C6Hf3N3Ta5 (No. 162) | r²SCAN | volume: 12 Å³ per atom
LiYBr4 (C2/m) | rVV10 | volume: 29 Å³ per atom
PtS8V4 (No. 194) | r²SCAN | volume: 16 Å³ per atom
Ni3Pt4Si (No. 139) | r²SCAN | volume: 13 Å³ per atom
Hf2TaSe3Te3 (P3m1), -4.5% biaxial strain in the (0001) plane | rVV10 | volume: 26 Å³ per atom
As2BiLa6P3 (No. 12) | r²SCAN | volume: 30 Å³ per atom
As2Cd (No. 98), (110) biaxial strain, ε = -4.5% | BLYP+D3(BJ)-ATM | volume: 24 Å³ per atom
Sn2Ge2SPoTe2 (Cmm2), 2 + 2 superlattice | PET-MAD-S 1.6 (machine-learned potential) | volume: 30 Å³ per atom
CoPdSc4 (No. 15) | r²SCAN | volume: 20 Å³ per atom
Hg3Bi2S2Cl8 (C2/m), -0.8% biaxial strain in the (100) plane | PET-MAD-S 1.6+D3(BJ) (machine-learned potential) | volume: 26 Å³ per atom [expt.: unstrained Hg3Bi2S2Cl8 (C2/m): volume 26.40 Å³/atom (293 K, diffraction)]
HfTiLi (P4/nmm) | r²SCAN | volume: 20 Å³ per atom
TiTa4 (R-3m) | r²SCAN | volume: 18 Å³ per atom